[experimental] Li6Br3N (Fm-3m, Z = 4, diffraction): cell volume = 703.8 Å³
[experimental] La2Rh7 (Gd2Co7 type, R-3m, hexagonal axes, 54 atoms per cell, X-ray diffraction): cell volume = 971.9 Å³
[experimental] AgHgSI (Pmma, 16 atoms per cell, diffraction): cell volume = 465 Å³
[experimental] Y2Fe17 (Th2Ni17 type, P63/mmc, 38 atoms per cell, powder, 293 K, not corrected for refraction, X-ray diffraction): cell volume = 515.2 Å³
[experimental] ThO2 (Fm-3m, 12 atoms per cell, 298 K, powder XRD): cell volume = 175.5 Å³
[experimental] ZnSiAs2 (chalcopyrite, I-42d, 16 atoms per cell, 298 K): cell volume = 342.1 Å³
[experimental] Mg2SiO4 (Pnma, Z = 4, 295 K, diffraction): cell volume = 290.4 Å³
[experimental] YbAg2 (Imma, Z = 4, diffraction): cell volume = 275.2 Å³
[experimental] LaNi5 (CaCu5 type, P6/mmm, 6 atoms per cell, 298 K): cell volume = 86.69 Å³
[experimental] MgH2 (α, rutile type, P42/mnm, 6 atoms per cell): cell volume = 61.07 Å³
[experimental] VFe (Pm-3m, Z = 1, diffraction): cell volume = 24.64 Å³
[experimental] C14H12NO2S2 (P-1, Z = 2, 296 K, diffraction): cell volume = 668.2 Å³
[experimental] Ag2F (hexagonal, CdI2 type, P-3m1, Z = 1, X-ray powder diffraction): cell volume = 44.24 Å³
[experimental] Li4NpO5 (I4/m, 20 atoms per cell, 298 K, powder neutron diffraction): cell volume = 198.4 Å³
[experimental] MgAl2O4 (Fd-3m, 56 atoms per cell): cell volume = 527.5 Å³
[experimental] Tl2NiC4N4 (P21/c, Z = 2, 293 K, diffraction): cell volume = 408 Å³
[experimental] MnHCO3 (P21/c, Z = 12, 120 K, diffraction): cell volume = 748.2 Å³
[experimental] Cs2Sn3HgS8 (P212121, 56 atoms per cell, 293 K, diffraction): cell volume = 1694 Å³
[experimental] C20H14O10Zn (P-1, 45 atoms per cell, 293 K, diffraction): cell volume = 428.3 Å³
[experimental] Ca3B6Rh8 (Fmmm, Z = 4, diffraction): cell volume = 909.3 Å³
[experimental] YbF2 (fluorite, Fm-3m, Z = 4): cell volume = 172.8 Å³
[experimental] Y (α, hcp, P63/mmc, 2 atoms per cell, 298 K, X-ray powder diffraction): cell volume = 66.37 Å³
[experimental] NiO (rock salt (B1), Fm-3m, 8 atoms per cell, cubic form, rhombohedrally distorted below 150 C): cell volume = 73.8 Å³
[experimental] CuAlSe2 (chalcopyrite, I-42d, Z = 4): cell volume = 343.4 Å³